First-principles data

magnesium vanadium oxide (Mg₂VO₄) (space group I4₁/amd) / r²SCAN+U fit to orders / width of the magnon spectrum from mapping the energies of magnetic orders onto a spin model 5 meV / Curie-Weiss temperature from energy mapping 4 K / spin-wave stiffness constant from a fit to the energies of magnetic configurations 7 meV Å²
TlCoF3 (space group Pm-3m) / r²SCAN+U fit to orders / width of the magnon spectrum from mapping the energies of magnetic orders onto a spin model 26 meV / Curie-Weiss temperature from energy mapping -167 K / spin-wave velocity vsw from exchange constants fitted to different magnetic orders 9.6 km s⁻¹ / molecular-field Néel point (fit to ordered spin states) 154 K
LuTiO₃ perovskite / r²SCAN fit to orders / width of the magnon spectrum from mapping the energies of magnetic orders onto a spin model 202 meV / Curie-Weiss temperature from energy mapping 202 K / spin-wave stiffness constant from a fit to the energies of magnetic configurations 247 meV Å²
MnS (space group P63/mmc) / r²SCAN+rVV10 fit to orders / width of the magnon spectrum from mapping the energies of magnetic orders onto a spin model 92 meV / Curie-Weiss temperature from energy mapping -1260 K / spin-wave velocity vsw from exchange constants fitted to different magnetic orders 41.5 km s⁻¹; vs experiment: MnS (Fm-3m): Curie-Weiss temperature = -465 K
nickel manganese oxide (Ni₅MnO₆) (space group P3̄m1) / r²SCAN+U fit to orders / width of the magnon spectrum from mapping the energies of magnetic orders onto a spin model 124 meV / Curie-Weiss temperature from energy mapping -426 K / spin-wave velocity vsw from exchange constants fitted to different magnetic orders 29.8 km s⁻¹ / molecular-field Néel point (fit to ordered spin states) 438 K
potassium nickel fluoride (K₃Ni₂F₇) (space group I4/mmm) / r²SCAN+U fit to orders / width of the magnon spectrum from mapping the energies of magnetic orders onto a spin model 58 meV / Curie-Weiss temperature from energy mapping -237 K / spin-wave velocity vsw from exchange constants fitted to different magnetic orders 22.8 km s⁻¹ / molecular-field Néel point (fit to ordered spin states) 226 K
lanthanum manganese oxide (LaMnO₃) (space group P2₁/c) / r²SCAN+U fit to orders / width of the magnon spectrum from mapping the energies of magnetic orders onto a spin model 223 meV / Curie-Weiss temperature from energy mapping 833 K / spin-wave stiffness constant from a fit to the energies of magnetic configurations 230 meV Å²; vs experiment: LaMnO3 (Pnma): Curie-Weiss temperature = 40 K
cubic perovskite rubidium trichloromanganate / r²SCAN+U+rVV10 fit to orders / width of the magnon spectrum from mapping the energies of magnetic orders onto a spin model 16 meV / Curie-Weiss temperature from energy mapping -187 K / spin-wave velocity vsw from exchange constants fitted to different magnetic orders 6.8 km s⁻¹; vs experiment: Curie-Weiss temperature = -263 K (cubic, high-pressure phase)